{"formula": "SiH2BrF", "sg": "Cmc21", "xc": "rev-vdW-DF2", "net spin moment [μB/atom]": 0.00}
{"formula": "cubic MoNiAl2", "sg": "#225", "xc": "PBEsol", "bulk modulus [GPa]": 168}
{"formula": "trigonal SrMg2As2", "sg": "#164", "xc": "PBE", "mass per unit volume [g/cm³]": 3.73, "E_hull (compound itself excluded from the hull) [meV/atom]": -127, "cohesive energy [eV atom⁻¹]": 3.08}
{"formula": "alpha-GeTe", "sg": "R3m", "case": "+2% biaxial strain in the (0001) plane, other dimensions held", "xc": "r2SCAN", "mh* (harmonic average over directions) [m0]": 0.244, "strain energy per atom [meV/atom]": 7.141, "half-trace of the in-plane stress tensor (compression negative) [GPa]": 2.087, "measured": "GeTe (R3m): hole mass = 0.3 m_e (2e+20 carriers per cm³, density-of-states)"}
{"formula": "HoMnO3", "sg": "P63cm", "xc": "r2SCAN", "remark": "4f moments left out; the magnetic order is undecided", "net spin moment [μB/atom]": 0.27}
{"formula": "wulfenite (PbMoO4)", "xc": "r2SCAN", "net spin moment [μB/atom]": 0.00}
{"formula": "mercury ejected from its lattice site in GaSb under an applied strain of −1%", "xc": "PBEsol with the dimer method", "recombination barrier [eV]": 0.0223}
{"formula": "cubic Y2MgPt", "sg": "#225", "xc": "r²SCAN, for the best-conducting or the mean polarisation", "first plasmon energy Ep (best-conducting or mean polarisation) [eV]": 11.70}
{"formula": "cubic AcAlO3", "sg": "#221", "xc": "r2SCAN", "effective mass of electrons [m0]": 0.45}
{"formula": "tetragonal BaCu2O3", "sg": "#141", "xc": "r²SCAN+rVV10", "mass per unit volume [g/cm³]": 5.85, "E_hull (compound itself excluded from the hull) [meV/atom]": -2, "cohesive energy [eV atom⁻¹]": 4.72}
{"formula": "LiZnAlF6", "sg": "P-421m", "xc": "HSE06", "calculated energy gap [eV]": 7.53}
{"formula": "tetragonal Cs4CuO4", "sg": "#114", "xc": "r2SCAN", "E_f [eV atom⁻¹]": -1.03}
{"formula": "hexagonal Na3Li4Be3Cl13", "sg": "#173", "xc": "PBEsol, for one domain at 0 K", "magnitude of the longitudinal piezoelectric coefficient d33 along c [pC/N]": 3.8}
{"formula": "TiVN2", "sg": "P63/mmc", "xc": "r2SCAN", "E_f [eV atom⁻¹]": -1.52}
{"formula": "Cs3Au3Sb2", "sg": "R-3m", "case": "start: HSE06", "xc": "G0W0@HSE06", "lowest direct HSE06+G0W0 bandgap [eV]": 2.22, "G0W0 offset of the lowest direct gap above the band gap (HSE06 starting point) [eV]": 0.03}
{"formula": "Rb2Ag2ZrS4", "sg": "C222", "xc": "r²SCAN+rVV10", "mass per unit volume [g/cm³]": 4.16, "E_hull (compound itself excluded from the hull) [meV/atom]": 17, "cohesive energy [eV atom⁻¹]": 4.11}
{"formula": "rock-salt SrTe", "sg": "Fm-3m", "xc": "PBE0", "calculated minimum vertical band gap [eV]": 3.910, "measured": "smallest direct gap = 3.6 eV (optical spectroscopy)"}
{"formula": "C11b MoGe2", "case": "+3.6% shear strain between [100] and [001]", "xc": "PW91", "electronic density of states near the Fermi level (within about 0.2 eV) [states/eV per atom]": 0.230, "average vF [10⁵ m/s]": 3.988}
{"formula": "rhombohedral BiCuSe2", "sg": "#166", "xc": "r2SCAN", "high-frequency dielectric constant": 27.17, "frequency of the lowest-lying optic mode at the zone centre [cm-1]": -47, "highest phonon frequency [cm-1]": 165}
{"formula": "RbInW2O8", "sg": "P-3m1", "xc": "HSE06", "high-frequency dielectric constant": 2.61, "frequency of the lowest-lying optic mode at the zone centre [cm-1]": 39, "highest zone-centre phonon wavenumber with the longitudinal-optical (LO) correction [cm-1]": 1037}
{"formula": "cubic ordered KI0.25Cl0.75", "sg": "#221", "xc": "PW91", "mh* (harmonic average over directions) [m0]": 1.281}
{"formula": "tetragonal CaNi2As2", "sg": "#139", "xc": "r2SCAN", "mass per unit volume [g/cm³]": 6.25, "E_hull (compound itself excluded from the hull) [meV/atom]": -20, "cohesive energy [eV atom⁻¹]": 4.15, "DOS at the Fermi level [per eV per atom]": 0.46}
{"formula": "hexagonal CuAl", "sg": "#187", "xc": "PBEsol", "in-plane ρλ product [10⁻¹⁶ Ω m²]": 13.16, "ρλ figure of merit for c-axis transport [10⁻¹⁶ Ω m²]": 12.53}
{"formula": "monoclinic Ti2NH", "sg": "#11", "xc": "PBEsol", "300 K nanowire resistivity for a square cross section 8 nm on a side [μΩ·cm]": 40.1}
{"formula": "NaTl2VCl6", "sg": "C2/m", "xc": "r²SCAN+U", "net spin moment [μB/atom]": 0.00}
{"formula": "hexagonal NaBeN", "sg": "#194", "xc": "r2SCAN", "volume per atom [Å³/atom]": 10.0}
{"formula": "rhombohedral In2ZrBr6", "sg": "#148", "xc": "r²SCAN+rVV10", "calculated Kane energy parameter of the lowest vertical band-to-band transition [eV]": 0.32}
{"formula": "ω-Ti", "case": "at 8 GPa", "xc": "PET-OMat-S (machine-learned potential)", "lowest optical phonon frequency at Γ (imaginary shown as negative) [cm-1]": 125.2}
{"formula": "triclinic PdBrCl", "sg": "#2", "xc": "HSE06", "calculated direct band gap [eV]": 2.43}
{"formula": "monoclinic SnSi3CGe3", "sg": "#8", "xc": "PBEsol", "E_f [eV atom⁻¹]": 0.17}
{"formula": "tetragonal ScHf2Hg2", "sg": "#139", "xc": "r2SCAN", "mass per unit volume [g/cm³]": 12.48, "E_hull (compound itself excluded from the hull) [meV/atom]": 3, "cohesive energy [eV atom⁻¹]": 3.83, "DOS at the Fermi level [per eV per atom]": 0.57}
{"formula": "orthorhombic ScSBr", "sg": "#63", "xc": "r2SCAN", "mass per unit volume [g/cm³]": 2.98, "E_hull (compound itself excluded from the hull) [meV/atom]": 5, "cohesive energy [eV atom⁻¹]": 4.87}